Ir4Al8B in I41/acd
functional: r²SCAN
cell volume per atom: 14.7 A^3/atom

HfSe$_3$Ti in C2/m
functional: r2SCAN+rVV10
cell volume per atom: 22.1 A^3/atom

Al$_2$B$_4$Hf$_3$ in R32, -0.8% axial strain in the [1$\bar{1}$00] direction
functional: r2SCAN+SOC
cell volume per atom: 12.3 A^3/atom

CuInTe$_2$ (copper indium ditelluride) in I$\bar{4}$2d
functional: WC
cell volume per atom: 30.3 A^3/atom
experiment: volume = 29.33 Å³/atom (diffraction)

Se$_4$SrY$_2$ in Pnma
functional: r2SCAN+rVV10
cell volume per atom: 27.5 A^3/atom

AlCaCu$_2$ in P6$_3$/mmc
functional: r²SCAN
cell volume per atom: 19.3 A^3/atom

Mo$_2$V$_3$ in I4/mmm
functional: PET-OMAD-S (machine-learned potential)
cell volume per atom: 13.8 A^3/atom

HfTi2Te3H6 in Cm
functional: PBEsol
cell volume per atom: 12.2 A^3/atom

Pb2FeTaO6 in Pmm2, -1% uniaxial strain along [001]
functional: PBEsol
remark: not the ground state
cell volume per atom: 12.5 A^3/atom

Hg$_4$SSe$_2$Te in Cm
functional: PBEsol
cell volume per atom: 29.3 A^3/atom

AgH$_3$K in I4/mmm
functional: MS1
cell volume per atom: 14.3 A^3/atom

HgMg$_2$S$_4$Zn in P3m1, under 2 GPa
functional: r²SCAN
cell volume per atom: 22.0 A^3/atom

Al$_2$Ti$_3$Zn in P4/mmm
functional: PBEsol
cell volume per atom: 15.4 A^3/atom

TiMo5Sb2 in P-4m2
functional: PBEsol
cell volume per atom: 16.2 A^3/atom

AlP$_3$Pt$_7$Sr$_2$ in I$\bar{4}$m2
functional: r²SCAN
cell volume per atom: 17.4 A^3/atom

SrMn2Co2Al2Sn2 in P4mm
functional: r²SCAN
cell volume per atom: 18.5 A^3/atom

CaS$_4$Zn$_3$ in Amm2
functional: r2SCAN-L
cell volume per atom: 22.1 A^3/atom

SrMgAg5 in I-4m2, -0.75% uniaxial strain along [001]
functional: PBEsol
cell volume per atom: 19.9 A^3/atom

C$_2$N$_4$Si in Pn$\bar{3}$m
functional: r²SCAN
cell volume per atom: 20.9 A^3/atom

BeCdHgSe$_3$ in P3m1, biaxially strained by -1% in the (0001) plane
functional: PET-OMat-S (machine-learned potential)
cell volume per atom: 25.5 A^3/atom

NiRh3Al5O in P-4m2
functional: r²SCAN
cell volume per atom: 12.6 A^3/atom

Nb2MoWS6Se2 in P1, -2% biaxial strain in the (001) plane
functional: rev-vdW-DF2
cell volume per atom: 18.4 A^3/atom

FeNi$_4$Rh in Amm2
functional: r²SCAN
cell volume per atom: 11.4 A^3/atom

Au$_2$Ti$_5$V in P$\bar{4}$m2
functional: PBEsol
cell volume per atom: 15.6 A^3/atom

Ag$_2$Al$_3$ in Immm
functional: r²SCAN
cell volume per atom: 16.4 A^3/atom

Ca$_3$O$_4$Sn in Amm2
functional: r²SCAN
cell volume per atom: 14.8 A^3/atom

NaRb$_3$Te$_6$U$_2$ in C2/m
functional: r2SCAN+rVV10
cell volume per atom: 37.9 A^3/atom

C8H18Br4Si2 in P-1
functional: r2SCAN+rVV10
cell volume per atom: 12.1 A^3/atom
experiment: volume = 12.40 Å³/atom (293 K, diffraction)

WN (tungsten mononitride) in Pnma
functional: optB86b-vdW
cell volume per atom: 10.2 A^3/atom
experiment: WN (P-6m2): volume = 10.23 Å³/atom (diffraction)

Co$_5$InSe$_8$ in C2/m
functional: r²SCAN
cell volume per atom: 18.6 A^3/atom

AlLuO$_6$Y$_2$ in R$\bar{3}$
functional: r²SCAN
cell volume per atom: 12.1 A^3/atom

Cl$_5$Cs$_4$Tl in I4, -2.4% axial strain in the [100] direction
functional: r²SCAN
cell volume per atom: 40.6 A^3/atom